Computed values

[DFT-HSE06] Ba4Tb2Cd3S10 (Cmc21) (remark: 4f levels left out): calculated bandgap = 2.7 eV
[DFT (LDA)] Ba2GaTaO6 (Fm-3m): calculated bandgap = 4.0 eV
[DFT-HSE06] Ga3Sn5F19 (I4cm): calculated bandgap = 5.1 eV
[DFT-PBEsol] In5P2As3 (I-4m2), (100) surface, 6.4 Å film: calculated bandgap = 0.4 eV [measured: In5P2As3 (alloy, F-43m): band gap 0.79 eV (film, 77 K, photoluminescence)]